[r²SCAN+rVV10] InSe3Si(10-13) surface (P-31m), top layer Se, then Se, half a plane of Si, Se, In, Se and Se: surface energy per unit area = 0.30 J/m²
[DFT (PBEsol)] AuNiSn (I4/mmm): density of states N(E) averaged over approximately EF ± 0.2 eV = 0.655 states/eV per atom
[PET-OMAD-S (machine-learned potential)] K2YTlI6 (R3): bulk modulus B0 = 11 GPa
[r²SCAN+U] Y2NiMnO6 (C2/m): Curie point Tc = 170 K, mean-field ordering temperature = 247 K, θCW = 231 K, bandwidth of the spin-wave dispersion = 114 meV, spin-wave stiffness constant D = 97 meV Å², Aex = 1.8 pJ/m; vs measured: Y2NiMnO6 (P21/c): Curie temperature 81 K (from the magnetisation's slope with temperature, on a polycrystal), Curie-Weiss temperature 84 K (by magnetic susceptibility, on a polycrystal)
[r²SCAN+rVV10] Mg2Ga2Te5 (P-3m1): G-modulus = 18.2 GPa, elastic modulus = 46.1 GPa, transverse contraction ratio = 0.26, density ρ = 5.14 g cm⁻³, inverse volume compressibility = 31.3 GPa, universal anisotropic index = 0.51
[DFT (r2SCAN)] Ca12Cu6Al (Im-3): D(EF) = 0.74 per eV per atom
[DFT (r2SCAN)] Sc3ZnC2 (P63/mmc): Zn magnetic moment = 0.07 Bohr magnetons
[DFT (r2SCAN)] MgZn5S3Te3 (P3m1): frequency of the lowest Γ-point optical mode (negative values denote imaginary frequencies) = 29.06 cm-1, mean κ_lat (T = 300 K) = 6.226 W/(m K), phonon thermal conductivity perpendicular to the c-axis at 300 K = 7.085 W/(m K), directionally averaged lattice thermal conductivity at 300 K without isotope scattering = 6.425 W/(m K)
[DFT (r2SCAN)] H6O6Rb3Sc (R-3c): me* (∥ ab) = 0.56 mₑ, conduction-band effective mass along c = 0.50 mₑ
[DFT (r2SCAN)] S2SeZn3 (Cc): G-modulus = 33.8 GPa, elastic modulus = 87.8 GPa, transverse contraction ratio = 0.30, density ρ = 4.56 g cm⁻³, inverse volume compressibility = 73.6 GPa, universal anisotropic index = 0.85
[HSE06+BSE] Ba2AlTaO6 (Fm-3m), +1% uniaxial strain along [001]: ground-state direct-exciton binding energy = 0.723 eV, RI at 589 nm (incl. excitons) = 2.246
[DFT (r2SCAN)] Au3Ba5Ca (P2/m): volume = 46.5 Å³ per atom
[r²SCAN+U] AsBaMoO6 (P312): net spin moment = 0.00 Bohr magnetons per atom
[BLYP] BaTiPb2O6 (P4mm): volume = 16.5 Å³ per atom
[PET-OMat-S (machine-learned potential)] Cd2Mg2S3Se (Cmm2): volume = 25.5 Å³ per atom
[DFT (r2SCAN)] amorphous Ta79Cu15Ti6 (remark: a learned potential made the glass; some cells are partly ordered; this method failed its lab check): thermal conductivity at 300 K = 5.50 W/(m K), thermal conductivity due to electrons at 300 K = 4.99 W/(m K), vibrational thermal conductivity κ_vib (300 K) = 0.51 W/(m K)
[DFT (r2SCAN)] Cu2BeGeTe4 (I-4) (remark: no self-trapped carrier was found): self-trapped hole (STH) binding energy = 0.00 eV
[r²SCAN+U] Cs2Cu3F12Mn (R-3m): cesium 5p occupation number per atom = 6.0, centre of gravity of the occupied Cs 5p states with respect to the top of the valence band = -5.56 eV, copper 3d occupation number per atom = 9.1, centre of gravity of the occupied Cu 3d states with respect to the top of the valence band = -2.53 eV, manganese 3d occupation number per atom = 4.6, centre of gravity of the occupied Mn 3d states with respect to the top of the valence band = -4.37 eV
[hybrid DFT (HSE06)] AsIn2O6P (R3m): theoretical bandgap = 3.39 eV
[r²SCAN+rVV10 with HSE06 band edges] CdI2-type HfS2, nitrogen-for-sulfur substitution (N_S), under the most favorable growth conditions for the defect: formation energy E_f of the defect with charge +1 for a Fermi level at the top of the valence band = 2.32 eV, formation energy E_f of the defect with charge 0 for a Fermi level at the top of the valence band = 1.98 eV, formation energy E_f of the defect with charge -1 for a Fermi level at the top of the valence band = 2.01 eV
[DFT (r2SCAN)] Sc3Ru3GaGe2 (P-62m): single-crystal elastic constant C11 = 279 GPa, single-crystal elastic constant C12 = 115 GPa, single-crystal elastic constant C13 = 109 GPa, single-crystal elastic constant C33 = 213 GPa, single-crystal elastic constant C44 = 104 GPa
[DFT (r2SCAN)] Cu2In2La (I4/mmm): theoretical bandgap = 0.00 eV
[hybrid DFT (HSE06)] GaInO4Zn (P2/m), vacancy-nitrogen pair (V_In–N_O), ordered alloy (remark: N_O–v_In(+4) may not be converged; N_O(+4) may not be converged; the host may rearrange around v_In(0)): complex binding energy ((N_O–V_In)^•••• from N_O^•••• + V_In^×, positive if bound) = 5.46 eV
[r²SCAN+rVV10 with HSE06 band edges] Fm-3m TiN(100) on R-3m RbLuSe2(10-14) (remark: this method failed a lab check: a barrier's change between two metals on one substrate): Schottky barrier to the conduction band = 0.79 eV, Schottky barrier to the valence band = 1.87 eV
[DFT (r2SCAN)] CuIr2Rh2 (P-3m1) (remark: metallic, and in good metals electrons carry most of the heat): B/G ratio = 2.18, compressional wave velocity = 5.33 km s⁻¹, transverse wave speed cT = 2.84 km s⁻¹, average sound velocity = 3.18 km s⁻¹, Debye temperature θD = 396 K, glass limit of κ_lat = 1.1 W/(m K)
[DFT (r2SCAN)] Ag3Y5 (P4/mmm): Y 4d projected DOS at the Fermi level (states/eV per Y atom) = 0.73, Ag 4d projected DOS at the Fermi level (states/eV per Ag atom) = 0.047
[DFT (r2SCAN)] AgBHg2S4 (Pmn21) (remark: signs depend on the cell's orientation): linear electrooptic coefficient r23 (electronic only) = -1.50 pm/V, linear electrooptic coefficient r51 (electronic only) = -1.23 pm/V, linear electrooptic coefficient r33 (electronic only) = 3.41 pm/V, linear electrooptic coefficient r42 (electronic only) = -1.36 pm/V, linear electrooptic coefficient r13 (electronic only) = -1.37 pm/V
[r²SCAN+U] Eu2MoO6Pu (C2/m): E_f = -3.05 eV/atom
[DFT (r2SCAN)] Cd11Sr (I41/amd): single-crystal elastic constant C11 = 92.3 GPa, single-crystal elastic constant C12 = 36.9 GPa, single-crystal elastic constant C13 = 34.7 GPa, single-crystal elastic constant C33 = 96.7 GPa, single-crystal elastic constant C44 = 27.4 GPa, single-crystal elastic constant C66 = 19.3 GPa
[r²SCAN+rVV10] MnZrSnSe3 (Cmcm): nearest-neighbour bond length d(Mn–Se) = 2.51 Å, nearest-neighbour bond length d(Zr–Se) = 2.74 Å, nearest-neighbour bond length d(Mn–Sn) = 2.95 Å
[optB88-vdW] Al5Ni3Pt2 (C2/m), (001) biaxial strain, ε = +3%: density of states N(E) averaged over approximately EF ± 0.2 eV = 0.388 states/eV per atom
[DFT (r2SCAN)] Se4SnTl2Zn (I-42m): theoretical bandgap = 0.90 eV